Simulation summary

1. α-lanthanum metaborate, T/K = 300: r2SCAN a-axis lattice thermal conductivity 7.0 W/m·K, phonon thermal conductivity along b 3.5 W/m·K, lattice thermal conductivity κl in the c direction 3.5 W/m·K
2. zinc manganese aluminum sulfide Zn2MnAl3S8 (R-3m, no. 166), T/K = 300: r2SCAN (remark: metallic, and in good metals electrons carry most of the heat; the lattice part leaves out scattering by electrons, so may be too high) lattice heat conductivity 8.7 W/m·K, lattice thermal conductivity κ_pure of isotopically pure material 8.8 W/m·K, κ_lat (grain size 100 nm) 4.8 W/m·K, phonon thermal diffusivity Dph 4.3 mm²/s, ρc_v 2.02 MJ/(m³ K), heat-capacity-weighted anharmonic linewidth (% of frequency) 1.7
3. ilmenite-type lithium metaarsenate, T/K = 300: r2SCAN a-axis lattice thermal conductivity 28 W/m·K, phonon thermal conductivity along b 28 W/m·K, lattice thermal conductivity κl in the c direction 7.3 W/m·K
4. barium calcium silicide BaCaSi (P4/nmm, no. 129), T/K = 600: r2SCAN a-axis lattice thermal conductivity 1.3 W/m·K, phonon thermal conductivity along b 1.3 W/m·K, lattice thermal conductivity κl in the c direction 0.75 W/m·K
5. Sr3NaSbO6 (R-3c, no. 167), T/K = 300: r2SCAN a-axis lattice thermal conductivity 4.6 W/m·K, phonon thermal conductivity along b 4.6 W/m·K, lattice thermal conductivity κl in the c direction 5.5 W/m·K
6. chalcopyrite copper iron sulfide, T/K = 300: r2SCAN a-axis lattice thermal conductivity 12 W/m·K, phonon thermal conductivity along b 12 W/m·K, lattice thermal conductivity κl in the c direction 12 W/m·K; vs measured: thermal conductivity = 5.7 W/(m K) (300 K), thermal conductivity = 8.19 W/(m K) (chalcopyrite, polycrystal, 298 K)
7. Cu2TiSe3 (C2/m), at 300 K: r2SCAN lattice heat conductivity 2.3 W/m·K, lattice thermal conductivity κ_pure of isotopically pure material 2.3 W/m·K, κ_lat (grain size 100 nm) 1.4 W/m·K, phonon thermal diffusivity Dph 1.1 mm²/s, ρc_v 2.00 MJ/(m³ K), heat-capacity-weighted anharmonic linewidth (% of frequency) 3.6
8. A7 P (R-3m), at 600 K: r2SCAN+rVV10 (remark: metallic, and in good metals electrons carry most of the heat; by r2SCAN, their part is 19 W/(m K) at 300 K; the lattice part leaves out scattering by electrons, so may be too high) a-axis lattice thermal conductivity 15 W/m·K, phonon thermal conductivity along b 15 W/m·K, lattice thermal conductivity κl in the c direction 4.8 W/m·K
9. bismuth zinc vanadium oxide BiZn2VO6 (P-1, no. 2), T/K = 300: r2SCAN a-axis lattice thermal conductivity 1.7 W/m·K, phonon thermal conductivity along b 2.1 W/m·K, lattice thermal conductivity κl in the c direction 1.4 W/m·K
10. thallium scandium protactinium sulfide Tl3Sc3PaS8 (R-3m, no. 166), T/K = 300: r2SCAN+rVV10 lattice heat conductivity 1.3 W/m·K, lattice thermal conductivity κ_pure of isotopically pure material 1.3 W/m·K, κ_lat (grain size 100 nm) 1.1 W/m·K, phonon thermal diffusivity Dph 0.81 mm²/s, ρc_v 1.54 MJ/(m³ K), heat-capacity-weighted anharmonic linewidth (% of frequency) 2.2
11. rubidium iron sulfide RbFe2S3 (Cmcm, no. 63), T/K = 300: r2SCAN a-axis lattice thermal conductivity 0.59 W/m·K, phonon thermal conductivity along b 0.40 W/m·K, lattice thermal conductivity κl in the c direction 3.7 W/m·K
12. lithium cerium phosphide Li2CeP2 (P-3m1, no. 164), T/K = 600: r2SCAN lattice heat conductivity 4.4 W/m·K, lattice thermal conductivity κ_pure of isotopically pure material 4.4 W/m·K, κ_lat (grain size 100 nm) 2.9 W/m·K, phonon thermal diffusivity Dph 2.2 mm²/s, ρc_v 2.02 MJ/(m³ K), heat-capacity-weighted anharmonic linewidth (% of frequency) 3.0
13. FeMnSi2O6 (C2/c, no. 15), T/K = 300: r2SCAN+U a-axis lattice thermal conductivity 3.4 W/m·K, phonon thermal conductivity along b 3.6 W/m·K, lattice thermal conductivity κl in the c direction 6.4 W/m·K
14. GaGeSe3 (P-31m, no. 162), T/K = 300: r2SCAN+rVV10 lattice heat conductivity 2.3 W/m·K, lattice thermal conductivity κ_pure of isotopically pure material 2.3 W/m·K, κ_lat (grain size 100 nm) 1.7 W/m·K, phonon thermal diffusivity Dph 1.4 mm²/s, ρc_v 1.65 MJ/(m³ K), heat-capacity-weighted anharmonic linewidth (% of frequency) 3.6
15. Ba3Sc2O5Se (P4/mmm), at 600 K: r2SCAN a-axis lattice thermal conductivity 2.4 W/m·K, phonon thermal conductivity along b 2.4 W/m·K, lattice thermal conductivity κl in the c direction 0.94 W/m·K
16. strontium terbium ruthenium oxide Sr2TbRuO6 (P21/c, no. 14), T/K = 600: r2SCAN a-axis lattice thermal conductivity 1.7 W/m·K, phonon thermal conductivity along b 1.7 W/m·K, lattice thermal conductivity κl in the c direction 1.7 W/m·K